P3 W2 (No. 12) was studied in r²SCAN, where its real part of the dielectric function at 633 nm equals 8.2 and its Im(ε) at 633 nm equals 16.

Within r²SCAN, BaTeF6 (P21/c) is found to have an elastic constant C44 of 26.7 GPa, an elastic constant C55 of 16.6 GPa, an elastic constant C66 of 16.5 GPa, an elastic constant C15 of 4.2 GPa, an elastic constant C25 of -1.0 GPa and an elastic constant C35 of 2.3 GPa.

When MgSiO3 (Pbcn) is measured, the volume is 11.19 Å³/atom (diffraction). protoenstatite (magnesium metasilicate) was studied in r²SCAN, where its mean atomic volume equals 10.8 Å^3/atom.

Within r2SCAN+rVV10, Cs2LiBiBr6 (Fm-3m) is found to have an incompressibility of 22 GPa.